Calculated properties

DFT-r2SCAN predicts that ordered Mg0.75Zn0.25Ag in I4/mmm, #139 has a shear modulus μ of 28 GPa and a tensile modulus of 76 GPa.

Measurements on NaCl (Fm-3m) find a volume of 21.99 Å³/atom (293 K, diffraction). DFT-PBE predicts that rock-salt NaCl in Fm-3m has an average volume per atom of 23 Å^3/atom.

Experimentally, USbTe (P4/nmm) has an ordered moment of 1.93 μB (tetragonal P4/nmm, single crystal, for U, magnetization) and a saturation moment per atom of 0.64 μB (5 K, spontaneous moment from easy-axis magnetisation). r²SCAN+rVV10 gives USbTe in P4/nmm (remark: the magnetic order is undecided) a maximum atomic magnetic moment μ_max of 2.60 μ_B, a net magnetization of 0.37 T, an absolute DOS spin polarization at EF of 76 % and an energy gain of the FM state over the most stable alternative spin configuration of 2 meV per magnetic atom.

r²SCAN, from the Fermi surface predicts that Heusler Ru2MnSi has a ⟨ħω_p⟩ of 3.88 eV.

DFT-PBEsol gives TlInSeTe in Ima2, #46 (+1% biaxial strain parallel to (010)) an a-axis lattice constant of 7.005 Å, a length of lattice vector b of 8.143 Å, a length of lattice vector c of 8.286 Å, a density ρ of 7.389 g/cc, a mean nearest-neighbour distance of 2.884 Å and a shortest bond length from Tl to its first coordination sphere of 3.460 Å.

PET-OMAD-S (machine-learned potential) gives half-Heusler HfNiSn (+1.2% biaxial strain parallel to (001)) an E(ε) − E(0) of 4.288 meV per atom and a half-trace of the in-plane stress tensor (compression negative) of 3.052 GPa.

DFT-r2SCAN gives Ba6AuInN2 in P21/m a density ρ of 5.60 g/cc, an energy above the convex hull of competing phases of 16 meV per atom, an atomization energy per atom of 3.38 eV/atom and a density of states at the Fermi level of 0.57 per eV per atom.

r²SCAN+rVV10 predicts that BaCrO2F in Cmcm has an average volume per atom of 14 Å^3/atom.

DFT-r2SCAN predicts that LiNdS2 in P4/nmm, #129 has an average volume per atom of 24 Å^3/atom.

HSE06+D3(BJ) gives Bi8Se9 in R-3m, #166 (lattice fixed to that of Bi8Te9) a calculated band gap Eg of 0.0 eV.

DFT-PBEsol gives AlBN2 in R3m, #160 ((11-20) plane strained biaxially by -3%, remaining dimensions unchanged) a mean nearest-neighbour distance of 1.600 Å, a shortest bond length from Al to its first coordination sphere of 1.770 Å and a longest Al bond length in the first coordination shell of 1.828 Å.

Experimentally, BeTe (zinc blende, F-43m) at ambient pressure has a band gap of 2.8 eV (300 K, indirect, optical reflection). PBE0@PBE predicts that BeTe in F-43m (at 2 GPa) has a calculated band gap Eg of 3.2 eV.